PBEsol+DMFT gives CoCaBaN₂ [C2/m, monoclinic] a Sommerfeld constant of 58.25 mJ/(mol K²).

PBEsol+DMFT predicts that CaNi2Si2N [I4/mmm] has a Sommerfeld constant of 4.722 mJ/(mol K²).

As measured, MoP (P-6m2) has a Sommerfeld coefficient of 2.38 mJ/(mol K²) (from the heat capacity, on a single crystal). PBEsol+DMFT gives MoP [P-6m2] a Sommerfeld constant of 1.994 mJ/(mol K²).

PBEsol+DMFT predicts that Zn₃Rh₄As [I4/mmm, tetragonal] has a Sommerfeld constant of 4.568 mJ/(mol K²).

PBEsol+DMFT gives Fe2AgAl3 [P4/mmm] a Sommerfeld constant of 26.280 mJ/(mol K²).

PBEsol+DMFT gives Pt₃NiV₂Si₆ [Fmm2, orthorhombic] a Sommerfeld constant of 35.41 mJ/(mol K²).

Measurements on TiB2 (P6/mmm) find a Sommerfeld coefficient of 1.401 mJ/(mol K²). PBEsol+DMFT predicts that hexagonal TiB₂ has a Sommerfeld constant of 1.020 mJ/(mol K²).

PBEsol+DMFT gives Ni₃N [P6₃22, hexagonal] a Sommerfeld constant of 7.960 mJ/(mol K²).